DFT results

Within GGA-PBEsol, rhombohedral gallium fluoride (R-3c, No. 167) is found to have an elastic constant C44 of 66.37 GPa, a highest zone-centre vibration of the computed cell of 639.1 cm⁻¹, a Poisson's ratio (Hill average) of 0.088, a longitudinal speed of sound in a polycrystal of 4.731 km/s, a transverse speed of sound in a polycrystal of 3.180 km/s and an elastic Debye temperature of 455.2 K.
Within r²SCAN, Ba2H4P2O6(HPO3) (P1) is found to have a net moment of 0.0 μB per atom.
When LiF (Fm-3m) is measured, the bulk modulus is 67.1 GPa (rocksalt, 293 K). Within PET-OMAD-S (machine-learned potential), cubic lithium fluoride (Fm-3m, No. 225) is found to have a bulk modulus of 86 GPa.
half-Heusler titanium cobalt antimonide was studied in HSE06, where its calculated band gap equals 1.5 eV.
Within HSE06, cubic K2Pt (Fm-3m, No. 225) is found to have a calculated smallest direct gap of 2.336 eV.
Within phonons alone in PBEsol, at 300 K, ReB2-type WB2 (P63/mmc) is found to have a mean free path of electrons at 300 K of 28.8 nm.
A neutral phosphorus-on-indium antisite in wurtzite indium phosphide (36 atoms per supercell) was studied in GGA-PBE, where its calculated gap between filled and empty levels equals 0.000 eV.
trigonal La2OSe2 (P-3m1, No. 164) was studied in r²SCAN, where its density equals 5.31 g/cm³, its energy above competing phases equals 608 meV/atom and its cohesive energy equals 5.42 eV/atom.
Within r²SCAN, Mg2Ir5SiB2 (P4/mbm) is found to have a net moment of 0.0 μB per atom.
Within GW (G₀W₀@PBE), antifluorite potassium selenide (same cell size and shape as K2S) is found to have a calculated band gap of 4.0 eV.
Within GGA-PBEsol, hexagonal Ag5Sr (P6/mmm, No. 191) (remark: without LO-TO splitting) is found to have a top optical phonon of 198 cm⁻¹.
orthorhombic ZnHgCdTe3 (Imm2, No. 44) ((001)-plane biaxial strain: -3%) was studied in GLLB-SC, where its hole mass (harmonic mean over directions) equals 0.106 m_e.
In experiments on ZnCa2N2 (I4/mmm), the smallest direct gap is 1.9 eV (crystalline ZnCa2N2, powder). tetragonal ZnCa2N2 (I4/mmm, No. 139) was studied in r2SCANh, where its calculated least direct gap equals 1.97 eV, its density equals 3.62 g/cm³ and its energy above competing phases equals -108 meV/atom.
Within LAK, CsCl-type AgY is found to have a density of states within about 0.2 eV of the Fermi level of 0.645 states/eV per atom and a mean Fermi velocity of 5.773 10⁵ m/s.
monoclinic BeBrCl (C2/m, No. 12) was studied in PBE+D3, where its density equals 2.81 g/cm³.
rhombohedral SnAg2Li2 (R-3m, No. 166) was studied in r²SCAN, where its net moment equals 0.0 μB per atom.
Within GGA-PBE, CsCl-type InPd is found to have a volume of 18 Å³ per atom.
BP containing 10^18.65 Be atoms/cm³, grown at 1100 °C and anion richness 1 (0 = anion-poor, 1 = anion-rich) was studied in VASP (PBEsol with hybrid band edges), where its log10 of the holes per cm³ equals 18.37, its log10 of the compensating charge per cm³ equals 16.4, its log10 of the solubility per cm³ equals 18.29 and its supersaturation equals 0.188 eV.
monoclinic Li3KSe2 (C2/m, No. 12) was studied in r2SCAN+rVV10, where its volume equals 22 Å³ per atom.
Cd2Sn2AsP3 (Pc) was studied in r²SCAN, where its energy relative to the C2 order equals 30.35 meV/atom.
When Pd (Fm-3m) is measured, the shear modulus is 43 GPa (polycrystal), the Young's modulus is 123 GPa (polycrystal, 293 K), the C11 is 227.1 GPa (cubic, single crystal), the C12 is 176.04 GPa (fcc, single crystal, 300 K, adiabatic), the C44 is 71.7 GPa (fcc, 298 K) and the Poisson's ratio is 0.39 (polycrystal, 295 K). Within GGA-PBEsol, face-centered cubic palladium is found to have a shear modulus (Hill average) of 52.09 GPa, a Young's modulus (Hill average) of 144.1 GPa, an elastic constant C11 of 244.7 GPa, an elastic constant C12 of 187.4 GPa, an elastic constant C44 of 77.72 GPa and a Poisson's ratio (Hill average) of 0.384.
A sheet of Cu3Bi2 (P-3m1) (1 layer) was studied in PBE+D3(BJ), where its cleavage energy equals 0.8 J/m².
When undoped ZnAl2Se4 (I-4) is measured, the band gap is 3.52 eV (13 K, optical energy gap). Within GGA-PBE, a cadmium-on-aluminum substitution (site 1 of 2) in defect chalcopyrite zinc aluminum selenide (1 out of 10) is found to have a calculated widest gap near the Fermi level of 2.014 eV and a calculated gap between filled and empty levels of 0.000 eV.
rhombohedral MnCoCsO4 (R3, No. 146) was studied in r2SCAN+U, where its calculated least direct gap equals 1.50 eV.
When SnTe (Fm-3m) is measured, the density is 6.45 g/cm³ (cubic) and a = 6.313 Å (fcc, 298 K). cubic tin telluride was studied in GGA-PBEsol, where its density equals 6.577 g/cm³, its mean distance to the nearest neighbour equals 3.144 Å, its lattice constant a equals 6.289 Å and its mean distance from the Sn site to its 6 nearest neighbours equals 3.144 Å.
cubic In2Cu (Fm-3m, No. 225) was studied in GGA-PBEsol, where its energy of formation equals 0.0 eV per atom.
tetragonal AlGaSb2 (P-4m2, No. 115) was studied in GGA-PBEsol, where its volume equals 29 Å³ per atom.
Within HSE06, rhombohedral Ba3GeSeS4 (R3m, No. 160) is found to have a calculated band gap of 3.2 eV.
orthorhombic W2TaNb (Cmm2, No. 35) was studied in GGA-PBE, where its density of states within about 0.2 eV of the Fermi level equals 0.658 states/eV per atom and its mean Fermi velocity equals 5.910 10⁵ m/s.
When InS (Pnnm) is measured, the smallest direct gap is 2.58 eV (orthorhombic, single crystal, 10 K, optical absorption). Within HSE06, orthorhombic indium monosulfide is found to have a calculated least direct gap of 2.42 eV.
A 2D sheet of trigonal WSeTe (P-3m1, No. 164) (layer count 1) was studied in r2SCAN+D3(BJ), where its cleavage energy equals 0.5 J/m².
Within HSE06+D3, monoclinic KSbI4 (C2/m, No. 12) is found to have a calculated least direct gap of 2.22 eV, a calculated band gap with spin-orbit coupling of 1.74 eV, a density of 4.60 g/cm³ and an energy above competing phases of 36 meV/atom.